When rhombohedral antimony tritelluride (Sb2Te3) in R-3c (+2% [1-100] uniaxial strain) is calculated with r²SCAN, the mean atomic volume is 36.6 Å³ per atom. Measurements on unstrained Sb2Te3 (R-3m) find a volume of 31.97 Å³/atom (302 K, diffraction). When monoclinic LiCa2YSe4 in P2/m is calculated with r²SCAN, the mean atomic volume is 24.7 Å³ per atom.